Simulation summary

When TaNbS4 in P-3m1 (-2% biaxial strain in the (0001) plane) is calculated with r2SCAN+D3(BJ), the lattice parameter along the a axis is 3.259 Å, the lattice parameter c is 24.18 Å, the mass density is 6.005 g/cm³, the mean NN distance is 2.452 Å, the shortest center-to-vertex distance in the Ta coordination polyhedron is 2.450 Å and the longest Ta bond length in the first coordination shell is 2.451 Å.
When monoclinic strontium chromate is calculated with PBE+U, the lattice parameter along the a axis is 6.823 Å, the cell parameter along the b axis is 7.491 Å, the lattice parameter c is 8.688 Å and the ∠(a, c) is 126.15 degrees. As measured, SrCrO4 (P21/c) has a = 7.065, b = 7.376, c = 6.741 Å (monazite-type, P21/n setting, powder XRD, on the paper's own axes).
We ran HSE06+D3 on C4H4Cl2HgN2O in P21/c (at 3 GPa) and found that its lattice parameter along the a axis is 9.903 Å, its cell parameter along the b axis is 4.088 Å, its lattice parameter c is 16.31 Å, its mass density is 3.699 g/cm³, its mean NN distance is 1.384 Å and its shortest center-to-vertex distance in the C coordination polyhedron is 1.076 Å.
When SnSi3C2Ge2 in Pm is calculated with r²SCAN, the lattice parameter along the a axis is 6.278 Å, the cell parameter along the b axis is 3.604 Å and the lattice parameter c is 12.00 Å.
We ran r²SCAN on MgCu2GeTe4 in I-42m (at 6 GPa) and found that its lattice parameter along the a axis is 5.985 Å, its lattice parameter c is 11.55 Å, its mass density is 5.898 g/cm³, its mean NN distance is 2.528 Å, its shortest center-to-vertex distance in the Ge coordination polyhedron is 2.566 Å and its longest Ge bond length in the first coordination shell is 2.566 Å.
When Ba2YInSe5 in Cmc21 is calculated with vdW-DF-cx, the lattice parameter along the a axis is 4.255 Å, the cell parameter along the b axis is 18.592 Å and the lattice parameter c is 13.215 Å. Experiment gives it a = 4.252, b = 18.74, c = 13.271 Å (153 K, diffraction, on the paper's own axes).
When P on the O site (P_O) (site 1 of 3) in WAlO4 in C2/m (4.17% P) is calculated with GGA-PBEsol, the lattice parameter along the a axis is 9.284 Å, the cell parameter along the b axis is 5.751 Å, the lattice parameter c is 4.642 Å, the average bond length at the dopant site (3 nearest neighbors) is 2.204 Å and the volumetric strain based on volume per atom is 3.967 %.
When TaRuNi4 in F-43m is calculated with r²SCAN, the lattice parameter along the a axis is 6.599 Å.
We ran LAK on Tl2Hg3Se4 in C2/c and found that its lattice parameter along the a axis is 12.751 Å, its cell parameter along the b axis is 7.059 Å, its lattice parameter c is 14.457 Å and its ∠(a, c) is 114.56 degrees.
We ran r2SCAN0 on WOCl4 in I4 and found that its lattice parameter along the a axis is 8.813 Å and its lattice parameter c is 3.948 Å. Measurements on it find a = 8.463, c = 3.989 Å (tetragonal, X-ray powder diffraction).
We ran r²SCAN on Sc3C in Immm and found that its lattice parameter along the a axis is 3.329 Å, its cell parameter along the b axis is 4.598 Å, its lattice parameter c is 10.24 Å, its mass density is 3.111 g/cm³, its mean NN distance is 2.280 Å and its mean separation ⟨d⟩ between scandium and its 2 closest neighbors is 2.282 Å.
We ran r²SCAN on rock-salt ZrC in Fm-3m and found that its lattice parameter along the a axis is 4.710 Å. Experiment gives ZrC (Fm-3m) a = 4.69 Å (face-centred cubic).
When YSH in P63/mmc (-2% biaxial strain in the (11-20) plane) is calculated with HSE, the lattice parameter along the a axis is 3.705 Å, the lattice parameter c is 7.242 Å, the mass density is 4.636 g/cm³, the mean NN distance is 2.350 Å, the shortest center-to-vertex distance in the Y coordination polyhedron is 2.132 Å and the longest Y bond length in the first coordination shell is 2.167 Å.
We ran HSE on SrPb2SnTe3S in Pm (+1% uniaxial strain along [100]) and found that its lattice parameter along the a axis is 7.989 Å, its cell parameter along the b axis is 4.477 Å, its lattice parameter c is 7.889 Å, its mass density is 6.388 g/cm³, its mean NN distance is 3.027 Å and its shortest center-to-vertex distance in the S coordination polyhedron is 2.782 Å.
We ran HSE06+D3 on SiSe2 (silicon diselenide) in Ibam and found that its lattice parameter along the a axis is 5.889 Å, its lattice parameter c is 5.852 Å, its mass density is 3.436 g/cm³, its mean NN distance is 2.275 Å, its shortest center-to-vertex distance in the Si coordination polyhedron is 2.275 Å and its longest Si bond length in the first coordination shell is 2.275 Å. In experiments on it, a = 5.998, b = 9.669, c = 5.851 Å (diffraction, on the paper's own axes) and the density is 3.65 g/cm³.
We ran HSE on Cu2HgBrCl2I in P1 (+1.6% biaxial strain in the (001) plane) and found that its lattice parameter along the a axis is 5.989 Å, its cell parameter along the b axis is 6.042 Å, its lattice parameter c is 6.806 Å, its mass density is 4.974 g/cm³, its mean NN distance is 2.442 Å and its shortest center-to-vertex distance in the Cl coordination polyhedron is 2.326 Å.
When Sn on the Ga site (Sn_Ga) (site 2 of 5) in In2Ga5P4As3 in Cm (1 in 10) is calculated with r²SCAN, the lattice parameter along the a axis is 17.56 Å, the cell parameter along the b axis is 4.085 Å, the lattice parameter c is 9.825 Å, the average bond length at the dopant site (4 nearest neighbors) is 2.599 Å and the volumetric strain based on volume per atom is 2.682 %.
We ran r²SCAN on La3Pt3P2 in Cmcm and found that its lattice parameter along the a axis is 4.162 Å, its cell parameter along the b axis is 11.16 Å, its lattice parameter c is 15.62 Å, its mass density is 9.737 g/cm³, its mean NN distance is 2.695 Å and its min. internuclear distance is 2.402 Å.
When LuVAsO in Pmma is calculated with r²SCAN, the lattice parameter along the a axis is 5.721 Å, the cell parameter along the b axis is 4.063 Å, the lattice parameter c is 6.158 Å, the mass density is 7.351 g/cm³ and the mean NN distance is 2.254 Å.
When Nb5CN4 in P-6m2 is calculated with r²SCAN, the lattice parameter along the a axis is 2.973 Å, the lattice parameter c is 14.34 Å, the mass density is 8.056 g/cm³ and the mean NN distance is 2.223 Å.
When EuGe2-type barium disilicide is calculated with r²SCAN, the lattice parameter along the a axis is 4.057 Å, the lattice parameter c is 5.375 Å, the mass density is 4.194 g/cm³, the mean NN distance is 2.732 Å, the shortest center-to-vertex distance in the Ba coordination polyhedron is 3.314 Å and the longest Ba bond length in the first coordination shell is 3.314 Å. Measurements on it find a = 4.047, c = 5.33 Å (experimental value quoted from Evers) and a density of 4.26 g/cm³ (high-pressure form, EuGe2 type).
We ran r²SCAN on Hg2SnTe2Se2 in P2 (at 6 GPa) and found that its lattice parameter along the a axis is 5.887 Å, its cell parameter along the b axis is 5.737 Å, its lattice parameter c is 5.880 Å, its mass density is 7.801 g/cm³, its mean NN distance is 2.615 Å and its mean distance between the mercury site and the 4 closest atoms is 2.689 Å.
We ran r²SCAN on As on the Se site (As_Se) in CdAl4P4Se in R3m (1 in 4) and found that its lattice parameter along the a axis is 3.913 Å, its lattice parameter c is 49.35 Å, its average bond length at the dopant site (4 nearest neighbors) is 2.546 Å and its volumetric strain based on volume per atom is -0.139 %.
We ran r²SCAN on In2AlN3 in P-3m1 (-0.8% biaxial strain in the (0001) plane) and found that its lattice parameter along the a axis is 3.125 Å, its lattice parameter c is 7.834 Å, its mass density is 7.484 g/cm³, its mean NN distance is 2.194 Å, its shortest center-to-vertex distance in the In coordination polyhedron is 2.275 Å and its longest In bond length in the first coordination shell is 2.303 Å.